Simulation summary

| formula | space group | method | remark | result | experimental value |
|---|---|---|---|---|---|
| PdIrF6 | R-3 | DFT (r2SCAN) | - | relative change in magnetic moment per unit volumetric strain, (dM/M)/(dV/V) 0.32; bulk modulus (K) 37.1 GPa | - |
| CaLa3Co | Pm-3m | DFT (r2SCAN) | - | relative change in magnetic moment per unit volumetric strain, (dM/M)/(dV/V) 3.74; bulk modulus (K) 28.9 GPa | - |
| YFeCuGe2 | I-4m2 | DFT (r2SCAN) | - | relative change in magnetic moment per unit volumetric strain, (dM/M)/(dV/V) 0.91 | - |
| VRh | Cmmm | DFT (r2SCAN) | - | relative change in magnetic moment per unit volumetric strain, (dM/M)/(dV/V) 12.1; bulk modulus (K) 223 GPa | - |
| BaMnNiAs2 | I-4m2 | DFT (r2SCAN) | - | relative change in magnetic moment per unit volumetric strain, (dM/M)/(dV/V) 0.79; bulk modulus (K) 57.9 GPa | - |
| Pd7Au2 | P-31m | DFT (r2SCAN) | - | relative change in magnetic moment per unit volumetric strain, (dM/M)/(dV/V) 0.73; bulk modulus (K) 176 GPa | - |
| FeCo2Ir | P4/mmm | DFT (r2SCAN) | - | relative change in magnetic moment per unit volumetric strain, (dM/M)/(dV/V) 0.39; bulk modulus (K) 227 GPa | - |
| FeCoAl2 | P4/mmm | DFT (r2SCAN) | - | relative change in magnetic moment per unit volumetric strain, (dM/M)/(dV/V) 2.04; bulk modulus (K) 151 GPa | - |
| CeCoIn5 | P4/mmm | DFT (r2SCAN) | - | relative change in magnetic moment per unit volumetric strain, (dM/M)/(dV/V) 2.86; bulk modulus (K) 65.3 GPa | bulk modulus 78.2 GPa (tetragonal HoCoGa5 type, powder, 295 K, high-pressure x-ray diffraction) |
| Rh4Cu3Ge | I4/mmm | DFT (r2SCAN) | - | relative change in magnetic moment per unit volumetric strain, (dM/M)/(dV/V) 2.70; bulk modulus (K) 214 GPa | - |
| ordered SrIn0.2Ga0.8 | P4/mmm | DFT (r2SCAN) | - | relative change in magnetic moment per unit volumetric strain, (dM/M)/(dV/V) 5.14; bulk modulus (K) 28.5 GPa | - |
| ScTi4Co5 | P4/mmm | DFT (r2SCAN) | - | relative change in magnetic moment per unit volumetric strain, (dM/M)/(dV/V) 1.89; bulk modulus (K) 147 GPa | - |
| Y3AgAu | Cmcm | DFT (r2SCAN) | - | relative change in magnetic moment per unit volumetric strain, (dM/M)/(dV/V) -0.38; bulk modulus (K) 68.2 GPa | - |
| CaRhBi2 | P4/nmm | r2SCAN+rVV10 | - | relative change in magnetic moment per unit volumetric strain, (dM/M)/(dV/V) 2.40; bulk modulus (K) 51.7 GPa | - |
| Co2Ir | Cm | DFT (r2SCAN) | - | relative change in magnetic moment per unit volumetric strain, (dM/M)/(dV/V) 0.73; bulk modulus (K) 260 GPa | - |
| HfCoRu2B | P4/mmm | DFT (r2SCAN) | - | relative change in magnetic moment per unit volumetric strain, (dM/M)/(dV/V) 2.64; bulk modulus (K) 231 GPa | - |
| Zn3Cr3O8 | R-3m | r2SCAN+U | - | relative change in magnetic moment per unit volumetric strain, (dM/M)/(dV/V) 0.31; bulk modulus (K) 193 GPa | - |
| Y5Si2Te2 | Cmce | r2SCAN+rVV10 | - | relative change in magnetic moment per unit volumetric strain, (dM/M)/(dV/V) 0.82; bulk modulus (K) 63.4 GPa | - |
| FeNi4Ir2 | C2/m | DFT (r2SCAN) | - | relative change in magnetic moment per unit volumetric strain, (dM/M)/(dV/V) 1.25; bulk modulus (K) 234 GPa | - |
| CaNbWO6 | Pc | r2SCAN+U | - | relative change in magnetic moment per unit volumetric strain, (dM/M)/(dV/V) 0.48; bulk modulus (K) 159 GPa | - |
| Sc2Fe5GaB2 | P4/mbm | DFT (r2SCAN) | - | relative change in magnetic moment per unit volumetric strain, (dM/M)/(dV/V) 1.59; bulk modulus (K) 139 GPa | - |
| Ti2Zn | Cmcm | DFT (r2SCAN) | - | relative change in magnetic moment per unit volumetric strain, (dM/M)/(dV/V) 3.95; bulk modulus (K) 109 GPa | - |
| Zr3Co2Ge4 | C2/m | DFT (r2SCAN) | - | relative change in magnetic moment per unit volumetric strain, (dM/M)/(dV/V) 1.66; bulk modulus (K) 143 GPa | - |
| ErFe4Ge2 | Pnnm | DFT (r2SCAN) | 4f moments left out | relative change in magnetic moment per unit volumetric strain, (dM/M)/(dV/V) 0.79; bulk modulus (K) 123 GPa | - |
| Sc2CoGe2 | C2/m | DFT (r2SCAN) | - | relative change in magnetic moment per unit volumetric strain, (dM/M)/(dV/V) 2.37; bulk modulus (K) 111 GPa | - |
| L10 VIr | P4/mmm | DFT (r2SCAN) | - | relative change in magnetic moment per unit volumetric strain, (dM/M)/(dV/V) 5.53; bulk modulus (K) 275 GPa | - |
| W2CrAl | Immm | DFT (r2SCAN) | - | relative change in magnetic moment per unit volumetric strain, (dM/M)/(dV/V) 2.97; bulk modulus (K) 215 GPa | - |
| Ti2CuAl3 | R-3m | DFT (r2SCAN) | - | relative change in magnetic moment per unit volumetric strain, (dM/M)/(dV/V) 0.83; bulk modulus (K) 127 GPa | - |
| LaFeC | Fmmm | r2SCAN+rVV10 | - | relative change in magnetic moment per unit volumetric strain, (dM/M)/(dV/V) 2.14; bulk modulus (K) 63.9 GPa | - |
| WRuPt4 | C2/m | DFT (r2SCAN) | - | relative change in magnetic moment per unit volumetric strain, (dM/M)/(dV/V) 14.5; bulk modulus (K) 294 GPa | - |
| CaFe2P2 | I4/mmm | DFT (r2SCAN) | - | relative change in magnetic moment per unit volumetric strain, (dM/M)/(dV/V) 1.45; bulk modulus (K) 50.7 GPa | - |
| VIrSi | P-6m2 | DFT (r2SCAN) | - | relative change in magnetic moment per unit volumetric strain, (dM/M)/(dV/V) 3.59; bulk modulus (K) 206 GPa | - |